{"compound": "diamond (carbon)", "method": "MACE-MPA-0 (machine-learned potential)", "volume [Å³/atom]": 6, "experimental value": "volume 5.67 Å³/atom (293 K, diffraction)"}
{"compound": "TlInO2(OH)2", "space_group": "Pm", "method": "r2SCAN+rVV10", "formation energy [eV/atom]": -1.3}
{"compound": "SnBe₂GeAs₄", "space_group": "No. 82", "system": "negative charge carriers (e⁻)", "method": "HSE06 + spin-orbit coupling", "Seebeck coefficient at 900 K (doping 1e+18 per cm³) [μV/K]": -645, "Seebeck coefficient at 900 K (doping 1e+19 per cm³) [μV/K]": -450, "Seebeck coefficient at 900 K (doping 1e+20 per cm³) [μV/K]": -263, "Seebeck coefficient at 900 K (doping 1e+21 per cm³) [μV/K]": -128}
{"compound": "CuPdLaCa", "space_group": "No. 216", "method": "r²SCAN", "density [g/cm³]": 6.257, "mean distance to the nearest neighbour [Å]": 3.110, "lattice constant a [Å]": 7.182, "mean distance from the Cu site to its 8 nearest neighbours [Å]": 3.110}
{"compound": "ZrPu₃K₄S₈", "space_group": "No. 166", "method": "r2SCAN+rVV10", "calculated band gap [eV]": 0.0}
{"compound": "SnZrS₂Se₂", "space_group": "No. 8", "method": "r²SCAN", "calculated widest gap near the Fermi level [eV]": 0.248, "calculated gap between filled and empty levels [eV]": 0.248}
{"compound": "Yb₂SI₂", "space_group": "No. 166", "method": "r2SCAN+rVV10 shifted to the HSE06 gap", "refractive index at 589 nm (across c)": 2.90, "refractive index at 589 nm (along c)": 2.79}
{"compound": "MnTi₂Sb₃", "space_group": "No. 194", "system": "(10-10) surface plane", "method": "r²SCAN", "work function [eV]": 4.8}
{"compound": "Li₄TeSeO₈", "space_group": "No. 17", "method": "SCAN", "formation energy [eV/atom]": -1.6}
{"compound": "C₄H₁₂Cu₃N₂₀", "space_group": "No. 2", "method": "r2SCAN+rVV10", "nearest neighbours (N–H) [Å]": 1.02, "nearest neighbours (C–H) [Å]": 1.09, "nearest neighbours (N–N) [Å]": 1.14, "nearest neighbours (Cu–N) [Å]": 1.95}
{"compound": "Sn₄Au₃AgLa₂", "space_group": "No. 115", "method": "N12", "density of states within about 0.4 eV of the Fermi level [states/eV per atom]": 0.486}
{"compound": "Cmc21 Si2N2O(100) on monolayer MoS2", "method": "r2SCAN+rVV10", "remark": "carriers leaked into the film; this method missed its lab check", "electronic permittivity of the film along the normal": 3.03}
{"compound": "AgPt₅", "space_group": "No. 123", "method": "OFR2", "calculated band gap [eV]": 0.0}
{"compound": "SnRuBa₂O₆", "space_group": "No. 123", "method": "PBEsol", "elastic constant C33 [GPa]": 290.6, "elastic constant C44 [GPa]": 90.99, "Poisson's ratio (Hill average)": 0.258, "longitudinal speed of sound in a polycrystal [km/s]": 6.196, "transverse speed of sound in a polycrystal [km/s]": 3.540, "elastic Debye temperature [K]": 494.9}
{"compound": "Al₉Pd₃Mg₂", "space_group": "No. 15", "method": "r²SCAN", "states at the Fermi level [per eV per atom]": 0.21}
{"compound": "Y2Ni2Te", "space_group": "P-6m2", "system": "(11-20) surface, 6.0 Å film", "method": "LDA", "remark": "doubtful: it includes the strain energy of another functional's geometry", "surface energy [J/m2]": 1.4}